Experimental results

Rb4Mo21Se24 (R-3, hexagonal axes, 294 atoms per cell, 293 K, diffraction) | experimental | unit cell volume 6870 Å³
NaH3C3SNO3F3 (Pnma, 60 atoms per cell, 173 K, diffraction) | experimental | unit cell volume 758 Å³
SrSi2 (I41/amd, 12 atoms per cell) | experimental | unit cell volume 272 Å³
ZnWO4 (P2/c, 12 atoms per cell, 293 K, diffraction) | experimental | unit cell volume 133 Å³
Er4InNi2Ge4 (C2/m, 22 atoms per cell, 293 K, diffraction) | experimental | unit cell volume 425 Å³
PuNi2 (MgCu2 type, Fd-3m, 24 atoms per cell) | experimental | unit cell volume 366 Å³
Gd2O3 (cubic, Ia-3, 80 atoms per cell, powder XRD) | experimental | unit cell volume 1270 Å³
RbTcO4 (I41/a, Z = 4, diffraction) | experimental | unit cell volume 449 Å³
CoPtF6 (R-3, hexagonal axes, 24 atoms per cell) | experimental | unit cell volume 299 Å³
C6S2N3F4 (C2/c, 120 atoms per cell, 90 K, diffraction) | experimental | unit cell volume 1580 Å³
Zr3Ag (P4/mmm, 4 atoms per cell, diffraction) | experimental | unit cell volume 83 Å³
K5ThF9 (Cmc21, Z = 4, diffraction) | experimental | unit cell volume 1090 Å³
VN (NaCl type, Fm-3m, Z = 4) | experimental | unit cell volume 70 Å³
VO2 (rutile type, P42/mnm, 6 atoms per cell) | experimental | unit cell volume 59 Å³
Zr3In (Pm-3m, 4 atoms per cell, diffraction) | experimental | unit cell volume 89 Å³
C14H12CdN8S2 (P-1, Z = 1, 296 K, diffraction) | experimental | unit cell volume 444 Å³
SiP2 (Pa-3, 12 atoms per cell, 298 K, diffraction) | experimental | unit cell volume 186 Å³
Sm2Cu4Sn5 (I4mm, 22 atoms per cell, diffraction) | experimental | unit cell volume 492 Å³
MnS (NaCl-type, Fm-3m, 8 atoms per cell) | experimental | unit cell volume 143 Å³
PrB6 (D2_1 (CaB6 type), Pm-3m, Z = 1) | experimental | unit cell volume 70 Å³
Sr3GdRhO6 (R-3c, hexagonal axes, 66 atoms per cell, powder XRD) | experimental | unit cell volume 947 Å³
VIr (P4/mmm, 2 atoms per cell, diffraction) | experimental | unit cell volume 28 Å³
CaH2C2O4 (P43212, Z = 4, 100 K, diffraction) | experimental | unit cell volume 426 Å³
SiO2 (C2/m, 96 atoms per cell, 340 K, diffraction) | experimental | unit cell volume 1870 Å³